{"compound": "La3Ag2Au", "space_group": "P4/mmm, tetragonal", "method": "r2SCAN meta-GGA", "computed band gap E_g [eV]": 0.0}
{"compound": "HgCl2", "space_group": "Cmc21, orthorhombic", "method": "rev-vdW-DF2", "cell volume per atom [Å³ per atom]": 29, "lab value": "HgCl2 (Pnma): volume 27.37 Å³/atom (diffraction)"}
{"compound": "bodieite (Bi2(SO4)(TeO3)2)", "system": "holes", "method": "r2SCAN with spin–orbit coupling", "remark": "The holes are so heavy that they may hop rather than move in bands, which the calculation assumes", "thermoelectric power (TEP) at 300 K with doping of 1e+18 per cubic centimetre [uV/K]": 696, "thermoelectric power (TEP) at 300 K with doping of 1e+19 per cubic centimetre [uV/K]": 498, "thermoelectric power (TEP) at 300 K with doping of 1e+20 per cubic centimetre [uV/K]": 307, "thermoelectric power (TEP) at 300 K with doping of 1e+21 per cubic centimetre [uV/K]": 146}
{"compound": "Hf-Ti-Si-O glass (cation ratio Hf:Ti:Si = 77:12:11)", "method": "r2SCAN meta-GGA", "remark": "a learned potential made the glass", "dielectric constant κ (static)": 17.569}
{"compound": "Co2AgGa2", "space_group": "P-3m1, trigonal", "method": "DFT (PBEsol)", "frequency of the lowest Γ-point optical mode (negative values denote imaginary frequencies) [cm^-1]": 111.8}
{"compound": "Ti3TaC", "space_group": "C2/m, monoclinic", "method": "r2SCAN meta-GGA", "remark": "metallic, and in good metals electrons carry most of the heat", "K/G": 2.67, "longitudinal wave velocity [km/s]": 5.74, "transverse sound velocity [km/s]": 2.87, "Debye velocity [km/s]": 3.22, "Debye characteristic temperature [K]": 388, "minimum lattice thermal conductivity [W/(m K)]": 1.0}
{"compound": "WPt2Co", "space_group": "Cmmm, orthorhombic", "method": "r2SCAN meta-GGA", "cell volume per atom [Å³ per atom]": 14}
{"compound": "Sr2Ir3AuSn4", "space_group": "P-4m2", "method": "r2SCAN meta-GGA", "N_4d(E_F) of Sr in states/(eV·Sr atom)": 0.50, "N_5d(E_F) of Ir in states/(eV·Ir atom)": 0.78, "N_5d(E_F) of Au in states/(eV·Au atom)": 0.12, "N_5s(E_F) of Sn in states/(eV·Sn atom)": 0.057, "N_5p(E_F) of Sn in states/(eV·Sn atom)": 0.47}